The (11-20) surface of PdAuCuSn2 in P3m1 (6.7 Å film) was studied in GGA-PBEsol, where its γ_surf equals 0.8 J m⁻².
Within DD-RSH-CAM with spin-orbit coupling, SnP2Se6 in C2 is found to have a calculated Eg^dir − Eg (DD-RSH-CAM) of 0.26 eV.
Within GGA-PBE, NaAlH4 in I41/a is found to have a mass density of 1.29 g/cm^3, an energy relative to the most stable decomposition products of -18 meV/atom and a cohesion energy of 2.40 eV per atom. Experimentally, it has a density of 1.251 g/cm³.
AcSb2O4I in Amm2 was studied in r2SCAN+rVV10, where its E_form equals -2.0 eV per atom.
Within GGA-PBEsol, Ca2TlPb in Fm-3m is found to have a logarithmic average phonon frequency ω_log of 6.9 meV, a London penetration depth λL in the clean limit of 37 nm, an intrinsic coherence length ξ0 of 1798 nm and a λ × mean-squared phonon energy of 48 meV².
Si2CNF in P3m1 was studied in r2SCAN+rVV10, where its compression modulus equals 95 GPa.
βII-Li3VO4 was studied in r2SCAN+rVV10, where its net magnetic moment μ equals 0.0 μB/atom.
Within GGA-PBE, antifluorite Na2S (under an applied pressure of 4 GPa) (remark: doubtful) is found to have a harmonic mean of the directional hole effective masses of 0.989 m_0.
a solid solution of 14 mol% AlSb in GaSb, Zn-doped at a level of 10^19.8 cm⁻³, grown under hydrogen (10^−1 bar, 700 °C, anion share 0.9) and thermally annealed at 400 °C was studied in r2SCAN (remark: in holes, at the solubility limit), where its log10 of the doping limit in cm⁻³ equals 20.79.
Within r²SCAN, TaVN2 in Pmm2 is found to have an E_form of -1.3 eV per atom.
Cd(OH)F in Pmn2_1 was studied in DD-r2SCANH with spin-orbit coupling, where its DD-r²SCANH direct–fundamental gap difference Eg,dir − Eg equals 0.00 eV.
A neutral Sb vacancy in Li2TaSbO6 in R3 (40-atom cell) was studied in GGA-PBEsol, where its total magnetization of the cell equals 5 Bohr magnetons and its highest spin magnetic moment among all atomic sites equals 0.801 Bohr magnetons.
cubic perovskite CsCaBr3 in Pm-3m was studied in HSE06@PBE, where its calculated direct gap Eg,dir equals 5.909 eV.
Within r²SCAN, CaZn2Sb2 in P-3m1 ((0001) plane strained biaxially by +1%) is found to have a lattice parameter a of 4.485 Å, a c-axis lattice parameter of 7.412 Å, a mass density of 5.328 g/cm^3, an average nearest-neighbor distance of 2.811 Å, a smallest first-neighbour distance of zinc of 2.708 Å and a d_max from Zn to its first coordination shell of 2.781 Å. Measurements on unstrained CaZn2Sb2 (trigonal CaAl2Si2 type, P-3m1) find a = 4.434, c = 7.449 Å (173 K, single crystal x-ray diffraction).
CsOsCl6 in R-3 (transition: Néel) was studied in r2SCAN+rVV10 fit to orders, mean field, where its mean-field Néel temperature T_N from energy mapping equals 120 K.
Within r2SCAN+rVV10, Na2TiS3 in Imm2 is found to have a volume of 20 Å³/atom.